## CuHf3N2 (P63/mmc)
r2SCAN results
bulk modulus B_0: 197 GPa

## RbCrS₂O₈ (P3̄, no. 147)
PBEsol+U+SOC results
magnetic moment: 0.25 μB/atom
measured: saturation moment per atom = 0.25 μB (powder, 1.8 K, magnetisation against field)

## NdCuS₂ (P2₁/c, no. 14), neodymium vacancy (V_Nd)
r2SCAN with HSE06 band edges results
zero-phonon transition energy for electron capture by the q = -1 defect: 1.18 eV
classical ΔE_b for nonradiative electron capture at charge -1: 0.09 eV

## Rh₂ZrAl (Fm3̄m, no. 225)
r2SCAN results
remark: elastically unstable
density: 8.62 g/cm3

## CuAl₃As₂Te₂ (P4̄m2, no. 115)
SevenNet-l3i5 (machine-learned potential) results
heat of formation: -0.41 eV atom⁻¹

## Hf₃Co₄Pd₂In₃ (I4/mmm, no. 139)
r2SCAN results
max. atomic moment: 1.44 μB
magnetization: 0.00 T
magnitude of the spin polarisation P at the Fermi energy: 0.00 %
ferromagnetic stabilization energy relative to the lowest competing magnetic order: -15 meV per magnetic atom

## Bi₄Ta₂O₁₁ (P1̄, no. 2), germanium-for-bismuth substitution (Ge_Bi) (site 3 of 4), substitution level 1/8
HSE06 results
remark: doubtful
calculated largest eigenvalue gap in the neighborhood of the Fermi level: 2.005 eV

## Na₄ZnP₂ (R3̄m, no. 166)
PET-MAD-S 1.6+D3(BJ) (machine-learned potential) results
remark: without LO-TO splitting
ω_max(Γ): 440 cm-1

## YCo2Sn2 (P21/m)
r2SCAN results
V/N: 19.4 Å³ per atom

## LaRuSb₃ (Pbcm, no. 57)
r2SCAN+rVV10 results
V/N: 24.8 Å³ per atom

## BaFe4InO7 (P21)
r2SCAN+U shifted to the HSE06 gap results
calculated absorption onset relative to the band gap: 0.60 eV
direct absorption edge (α = 10 μm⁻¹): 2.43 eV
α_direct at λ = 589 nm: 0.59 per μm
ideal solar cell efficiency for a 0.5 μm thick absorber with direct absorption only: 15.3 %

## La₄Al₆O₁₅ (C2/c, no. 15)
r2SCAN shifted to the HSE06 gap results
n (E ∥ b, λ = 589 nm): 1.81
n(589 nm) at 28° from the a axis: 1.82
589 nm refractive index for polarization 31° off the c-axis: 1.83

## AcScWO6 (P-31c)
r2SCAN results
principal EFG component V_zz at the Sc site: 0.96 ×10²¹ V/m²
Sc quadrupolar asymmetry parameter η_Q: 0.00
Sc quadrupolar coupling magnitude: 5.12 MHz
maximum scandium nuclear quadrupole resonance (NQR) frequency: 1.10 MHz
principal EFG component V_zz at the Ac site: -10.9 ×10²¹ V/m²
Ac quadrupolar asymmetry parameter η_Q: 0.00

## Ba₂Sc₂P₂O (I4/mmm, no. 139)
r2SCAN+rVV10 results
bulk modulus (K): 26.3 GPa

## YAsP4 (P21/m)
r2SCAN results
highest infrared-active longitudinal optical mode frequency: 472 cm-1

## Fe₂VAl (I4̄m2, no. 119)
r2SCAN results
V/N: 12.9 Å³ per atom